DFT results

Zn₃Pd₂Ce (#191)
functional: r²SCAN
average DOS within approximately ±0.4 eV of the Fermi level: 1.074 states/eV per atom
degree of spin polarisation around EF: 50.61 %
maximum local spin moment: 0.940 μB

SnPt₃Sr₂ (#166)
functional: LDA
average DOS within approximately ±0.4 eV of the Fermi level: 0.454 states/eV per atom

Ru₂Mn₂ScLuSi₄ (#21)
functional: optB88-vdW
average DOS within approximately ±0.4 eV of the Fermi level: 0.532 states/eV per atom
degree of spin polarisation around EF: -10.45 %
maximum local spin moment: 2.519 μB

Al₈CoSc₂ (#123)
functional: GGA-PBEsol
average DOS within approximately ±0.4 eV of the Fermi level: 0.331 states/eV per atom

Rh₅FeTi₂B₂ (#127)
functional: mBEEF
average DOS within approximately ±0.4 eV of the Fermi level: 0.637 states/eV per atom
degree of spin polarisation around EF: -6.89 %
maximum local spin moment: 3.305 μB

NiPt (P2/m)
functional: HSE
average DOS within approximately ±0.4 eV of the Fermi level: 0.337 states/eV per atom
degree of spin polarisation around EF: -19.71 %
maximum local spin moment: 1.281 μB
experiment: Ni0.5Pt0.5 (alloy, Fm-3m): ordered moment 0.28 μB (for Ni, magnetic diffuse neutron scattering)

Ta₂P₂SO (#2)
functional: BEEF-vdW
average DOS within approximately ±0.4 eV of the Fermi level: 0.338 states/eV per atom

InSb4Te7 (P-3m1)
functional: optB88-vdW
average DOS within approximately ±0.4 eV of the Fermi level: 0.256 states/eV per atom

Mn₁₂La (#139), neutral Mn vacancy defect (10-fold site), 26-atom cell
functional: GGA-PBEsol
remark: doubtful
average DOS within approximately ±0.4 eV of the Fermi level: 1.341 states/eV per atom
degree of spin polarisation around EF: 0.13 %
total spin moment ms of the cell: 7.615 μB
maximum local spin moment: 1.776 μB

AlY₆Te₂ (#189), neutral Te interstitial, 27-atom cell
functional: r²SCAN
average DOS within approximately ±0.4 eV of the Fermi level: 0.844 states/eV per atom

La₆Sb₅Se (#12), K-for-La substitution (site 1 of 2), 1 in 18
functional: r²SCAN
average DOS within approximately ±0.4 eV of the Fermi level: 0.158 states/eV per atom

Ni₄ScMg (#216)
functional: r²SCAN
average DOS within approximately ±0.4 eV of the Fermi level: 0.793 states/eV per atom